Calculated properties

Calculations on La2Mg4NiPt [Amm2] with r2SCAN yield a nearest-neighbour Mg–Ni distance of 2.75 Å, a nearest-neighbour Mg–Pt distance of 2.80 Å, a nearest-neighbour La–Ni distance of 2.85 Å and a nearest-neighbour La–Pt distance of 2.94 Å.
With r2SCAN, we obtain for Ti3Zn2O [P4132] an average partial charge on titanium by Bader partitioning of 1.11 e, an average partial charge on zinc by Bader partitioning of -0.93 e and an average partial charge on oxygen by Bader partitioning of -1.49 e.
Calculations on Hf(H2PO4)(PO4)·2H2O [P21] with r2SCAN (remark: signs depend on the cell's orientation) yield a second-harmonic generation coefficient d22 of -0.27 pm/V, a second-harmonic generation coefficient d16 of 0.13 pm/V, a second-harmonic generation coefficient d23 of -0.05 pm/V and a second-harmonic generation coefficient d14 of -0.02 pm/V.
Calculations on Li5Pt2H9 [I4/mcm] with r2SCAN (remark: may be too low, without LO-TO splitting) yield a phonon cutoff frequency of 2125 1/cm.
Calculations on BaCo2Ga2 [I4/mmm] with v2-sregTM yield an electronic density of states near the Fermi level (within about 0.4 eV) of 0.713 states/eV per atom.
With r2SCAN, we obtain for Mo3Al2Si4 [C222] a modulus of elasticity in shear of 146 GPa and a Young modulus of 352 GPa.
Calculations on MnAlIrO6 [P-31c] with r2SCAN+U yield an O 2p orbital occupancy per atom of 4.9 and a mean energy of the filled oxygen 2p states measured from the Fermi level of -4.10 eV.
With r2SCAN, we obtain for SrPtAuIn2 [P4/nmm] an E_f of -0.72 eV per atom.
With r2SCAN+rVV10 with HSE06 band edges, we obtain for BaZnOS(110) [Cmcm] covered by Te(10-10) [P3_121] an Ev(Te) - Ev(BaZnOS) of 0.613 eV and an Ec(Te) - Ec(BaZnOS) of -2.35 eV.
With r2SCAN, we obtain for Hf9TiIn2 [P4/mmm] a real relative permittivity (n² − k²) at 633 nm of -6.0 and an imaginary part of the dielectric constant at a wavelength of 633 nm of 21.
With HSE06, we obtain for antimony substituting for phosphorus in Ga2AlN2P [P6_3mc] (site fraction 1/6) an electronic density of states near the Fermi level (within about 0.4 eV) of 0.043 states/eV per atom.
Calculations on YScPt2 [P21/m] with r2SCAN yield a ρλ along the worst axis of 18.2 ×10⁻¹⁶ Ω m².
Calculations on CaCu8In3 [R3m] with r2SCAN yield a Ca 3d projected DOS at the Fermi level (states/eV per Ca atom) of 0.53, a Cu 3d projected DOS at the Fermi level (states/eV per Cu atom) of 0.15, an In 5s projected DOS at the Fermi level (states/eV per In atom) of 0.066 and an In 5p projected DOS at the Fermi level (states/eV per In atom) of 0.81.
Calculations on holes in Zr2Al4C5 [R-3m] with HSE06+SOC yield a thermopower S with 1e+18 carriers/cm³ at 600 K of -18 μV K⁻¹, a thermopower S with 1e+19 carriers/cm³ at 600 K of -18 μV K⁻¹, a thermopower S with 1e+20 carriers/cm³ at 600 K of -18 μV K⁻¹ and a thermopower S with 1e+21 carriers/cm³ at 600 K of -12 μV K⁻¹.
With PBEsol, we obtain for AgCo4MnSe8 [F-43m] an E_f of -0.32 eV per atom.
Experimentally, LiI (Fm-3m) has a volume of 27.00 Å³/atom (diffraction). With r2SCAN+rVV10, we obtain for hexagonal LiI a volume of 32.1 Å3/atom.
Calculations on an oxygen vacancy defect in Hf3O3N2 [Cm] (2a (0.91, 0, 0.82)) with DD-RSH-CAM yield a (-1/-2) charge transition level above the VBM of 4.90 eV and a (-1/-2) charge transition level below the CBM of 0.46 eV.
Calculations on BiAl0.75Ga0.25O3/LaGaO3 on BiAl0.75Ga0.25O3(001) with a dielectric-dependent hybrid+SOC yield an Ev(BiAl0.75Ga0.25O3) - Ev(LaGaO3) of 1.093 eV, a computed bandgap of BiAl0.75Ga0.25O3 of 3.081 eV and a computed bandgap of LaGaO3 of 5.457 eV.
With HSE06, we obtain for MgBe3Ge4P8 [C2] ((001) in-plane biaxial strain of -1.5%) a computed minimum direct band gap of 1.623 eV, a harmonic mean of the directional hole effective masses of 0.316 m_0, an E_strained − E_unstrained of 5.239 meV/atom and an average in-plane stress (tensile positive) of -2.998 GPa.
With r2SCAN, we obtain for BaCa6Mg [R-3m] a bare intraband plasma frequency ħω_p of 2.60 eV, a smallest eigenvalue of the unscreened plasma frequency tensor of 2.21 eV, a lowest plasmon energy of 4.15 eV, a transparency bandwidth above the plasmon resonance of 0.00 eV, a plasmonic FOM (−Re ε/Im ε) at 633 nm of 1.6 and a solar energy absorption of an opaque layer of 27 %.
Calculations on Y2Ru2In [P4/mbm] with r2SCAN yield a bare intraband plasma frequency ħω_p of 3.02 eV, a smallest eigenvalue of the unscreened plasma frequency tensor of 2.63 eV, a lowest plasmon energy of 13.44 eV, a solar energy absorption of an opaque layer of 42 %, a visible light transmittance of a 10 nm film of 18 % and a spectral width of the indefinite-permittivity range of 0.00 eV.
Calculations on Zr8Co3Cu [C222] with r2SCAN yield a longest Zr–neighbour distance in the first coordination sphere of 3.495 Å.
With r2SCAN, we obtain for a (111)-oriented surface of Cr2Ru [Fd-3m] a surface energy of 3.10 J m-2.
Calculations on the Pd(111)–YTaO4(−111) (M′-fergusonite type) interface with r2SCAN+rVV10 with HSE06 band edges yield a Schottky barrier height for electrons of 2.55 eV.
With r2SCAN+rVV10, we obtain for Lu(OH)2Cl [Pnma] (at T = 300 K) a cutoff frequency for 50% of the phonon heat transport of 54 1/cm and a cutoff frequency for 90% of the phonon heat transport of 159 1/cm.
Calculations on Cu5AuGe2 [I4/mmm] with r2SCAN yield an ε2^inter(0.5 eV) of 63, an ε2^inter(0.75 eV) of 36, an ε2^inter(1 eV) of 38, an ε2^inter(1.25 eV) of 23, an ε2^inter(1.5 eV) of 12 and an ε2^inter(2 eV) of 5.3.
With r2SCAN, we obtain for La13Gd3O24 [C2] (at 300 K) a κph ∥ a of 5.8 W/m·K, a lattice thermal conductivity along the b axis of 6.0 W/m·K and a lattice thermal conductivity along the c axis of 6.0 W/m·K.
Calculations on Nb5Cr4Ru [P4/mmm] with r2SCAN yield a bulk modulus of 199 GPa.
Calculations on Cu3Ti(PO4)4 [Pm] with r2SCAN yield a volume of 12.3 Å3/atom.
Calculations on CdI2-type NiO2 with r2SCAN's bands fitted to HSE06's (with spin-orbit coupling) yield a bandgap of the input band structure (HSE06 with SOC) of 2.48 eV.
With a dielectric-dependent hybrid+SOC, we obtain for the AgSbO3–KNbO3 heterointerface, (001) orientation, at the in-plane lattice constant of SrTiO3 (remark: this method failed a lab check: barrier for electrons) an Ec(KNbO3) - Ec(AgSbO3) of 1.354 eV.
Calculations on Ca2ReRh3 [R-3m] with r2SCAN yield an electronic density of states near the Fermi level (within about 0.2 eV) of 0.477 states/eV per atom.